Simulation summary

nickel trialuminide (NiAl3) [No. 86] by r²SCAN → energy above hull 45 meV/atom, cohesive energy 4.22 eV/atom, states at Fermi level 0.35 per eV per atom, unenhanced Sommerfeld coefficient 3.28 mJ/(mol K²), density 4.10 g/cm³; vs measured: NiAl3 (Pnma): density 4 g/cm³
α-molybdenum monoboride (MoB), -4.5% uniaxial strain parallel to [001] by PBEsol+DMFT → electronic heat capacity coefficient γ 1.740 mJ/(mol K²); vs measured: unstrained MoB (phase not stated): Sommerfeld coefficient 2.32 mJ/(mol K²)
intermetallic MgPt9In2 [No. 123] by r²SCAN → energy above hull 2 meV/atom, cohesive energy 5.30 eV/atom, states at Fermi level 0.77 per eV per atom, unenhanced Sommerfeld coefficient 21.7 mJ/(mol K²), density 17.56 g/cm³, formation energy with spin-orbit coupling -0.464 eV/atom
Ta2NbB6 [P6/mmm] by PBEsol+DMFT → electronic heat capacity coefficient γ 7.560 mJ/(mol K²)
α-PbO2-type magnesium fluoride (MgF2) by first-order quasi-harmonic phonons in HSE06 (with r²SCAN's k-mesh correction) → Reuss bulk modulus at 300 K by HSE06 92.1 GPa, mean linear thermal expansion at 300 K by HSE06 12.0 10⁻⁶/K, mean Grüneisen parameter at 300 K by HSE06 1.10, heat capacity at constant pressure at 300 K by HSE06 61.8 J/(mol K), thermal pressure coefficient at 300 K by HSE06 3.39 MPa/K, volume at 300 K with vibrations by HSE06 11.01 Å³ per atom; vs measured: bulk modulus 69 GPa (α-PbO2 type); MgF2 (P42/mnm): linear thermal expansion coefficient 11 10⁻⁶/K (295 K, compiled room-temperature measurements), Grüneisen parameter 1.02 (298 K), heat capacity 63.6 J/(mol K) (polycrystal, 300 K), volume 10.88 Å³/atom (diffraction)
L10 PtCo by PBEsol+DMFT (remark: not the ground state) → electronic heat capacity coefficient γ 34.38 mJ/(mol K²)
intermetallic Co3Pt4Cu5 [No. 156] by PBEsol+DMFT → electronic heat capacity coefficient γ 122.5 mJ/(mol K²)
intermetallic Sr2Pt5Ga4 [No. 69] by r²SCAN → energy above hull 23 meV/atom, cohesive energy 4.86 eV/atom, states at Fermi level 0.30 per eV per atom, unenhanced Sommerfeld coefficient 7.7 mJ/(mol K²), density 11 g/cm³, formation energy with spin-orbit coupling -0.890 eV/atom